Calculated properties

Formula	Space group	System	Theory	Remark	Result
alpha-tin monosulfide	-	fluorine dopant on a sulfur site	r²SCAN+rVV10 with HSE06 band edges	further charges may be stable	(+/−) level relative to the valence band maximum 1.00 eV; (+/−) level's depth below the conduction band minimum 0.18 eV
MoP(10-10) deposited on Sc5Ge3(10-10)	-	-	r²SCAN+rVV10	-	W_sep 3.35 J/m2; shortest interfacial contact distance 2.53 angstrom; Φ(film) − Φ(substrate) 2.25 eV
Na2Zn2PAs	P-6m2	-	r²SCAN	-	average volume per atom 21 Å3/atom
tetragonal ordered Mg0.5Zn0.5S	P-4m2	-	a hybrid's calculation of manganese's light (HSE06 ΔSCF on r²SCAN+U's structure, scaled to measurement)	-	photon energy of Mn(II) emission 2.16 eV
orthorhombic zirconia	Pca21	tungsten dopant on a zirconium site	HSE06	further charges may be stable	(−/3−) level relative to the valence band maximum 4.95 eV; (−/3−) level's depth below the conduction band minimum 0.55 eV; (3−/4−) level relative to the valence band maximum 5.30 eV; (3−/4−) level's depth below the conduction band minimum 0.20 eV
interface of Si0.90625Sn0.09375 with Si0.625Ge0.375 on a (001) Si substrate	-	-	HSE06+SOC	-	conduction band offset of the second layer with respect to the first layer 0.158 eV; calculated energy gap of the first layer 0.693 eV; calculated energy gap of the second layer 0.856 eV
rhombohedral CBBF	R32	holes in the valence band	r²SCAN+SOC	-	maximum PF/τ at 300 K 13 ×10¹⁰ W/(m K² s); maximum PF/τ at 600 K 20 ×10¹⁰ W/(m K² s); maximum PF/τ at 900 K 23 ×10¹⁰ W/(m K² s)
monoclinic Ag2CdGeTeSe3	Cm	antimony dopant on a germanium site, in the growth limit that most favours this defect	r²SCAN+rVV10 with HSE06 band edges	-	E_f(q = +1, EF = E_VBM) 0.48 eV; E_f(q = 0, EF = E_VBM) 0.95 eV; E_f(q = -1, EF = E_VBM) 1.80 eV
In2AsP	P-4m2	-	r²SCAN+rVV10 shifted to the HSE06 gap	-	refractive index n (λ → ∞) 3.21; optical dielectric constant 10.3; index of refraction n for 589 nm light 3.60; static electronic birefringence 0.003; optical anisotropy Δn (589 nm) 0.012; optical absorption edge at 1 μm⁻¹ (direct transitions only) 0.95 eV
triclinic C8H10O4	P-1	-	HSE06	-	calculated E_gap 5.4 eV
MgHfNiZn	F-43m	-	LDA	-	ΔHf -0.3 eV/atom
rhombohedral CdAlAsSe	R3m	hydrogen interstitial defect	HSE06	-	(+/−) level relative to the valence band maximum 1.41 eV; (+/−) level's depth below the conduction band minimum 0.60 eV